Simulation summary

[r²SCAN with HSE06 band edges] Hf3Si2/ZnTe (001) (remark: this method failed a lab check: a barrier's change between two contacts on one III–V crystal; this method failed a lab check: a barrier's change between two nitrides or other such compounds on Si or Ge): barrier height ΦBn = 1.49 eV, barrier height ΦBp = 0.47 eV
[r2SCAN] Ra2AcTaO6 (C2/m, monoclinic): n-type DOS effective mass = 0.92 m0, effective density of states in the conduction band at 300 K = 2.2e+19 per cm³, energy difference between the first and second conduction bands = 1.04 eV, effective mass of holes = 1.8 m0, DOS effective mass m*_DOS (holes) = 6.2 m0, effective density of states in the valence band at 300 K = 3.9e+20 per cm³
[r2SCAN] 3R-MoS2: hole polaron binding energy (Fröhlich model) = 0.4 meV, large-polaron binding energy for electrons = 0.4 meV
[r2SCAN] Ti2PdGe2 (C2/m, monoclinic): partial DOS of Ti 3d states at EF per eV and Ti atom = 1.07, partial DOS of Pd 4d states at EF per eV and Pd atom = 0.18, partial DOS of Ge 4s states at EF per eV and Ge atom = 0.007, partial DOS of Ge 4p states at EF per eV and Ge atom = 0.11
[WC] In3Ga2AlN3As3 (Cm, monoclinic) (remark: doubtful: it includes the strain energy of another functional's geometry): ΔEf = -0.11 eV per atom
[r2SCAN] CrPd5Te (P4/mmm, tetragonal), at 4 gigapascals: theoretical bandgap energy = 0.00 eV
[r2SCAN] Sr2MgNpO6 (P2_1/c, monoclinic): average volume per atom = 13.6 Å³ per atom
[HSE06+BSE] anatase TiO2, +2.25% shear, axes [001] and [100]: binding energy Eb of the lowest-energy direct exciton = 0.333 eV, lowest bright exciton energy = 3.681 eV, refractive index at λ = 589 nm from the Bethe–Salpeter equation = 2.544; vs measured: TiO2 (I41/amd): exciton binding 0.18 eV (for the direct exciton, relative to the direct gap, at 20 K, by photoemission and ellipsometry, on an n-doped single crystal); unstrained TiO2 (anatase, I41/amd): refractive index 2.55 (in air)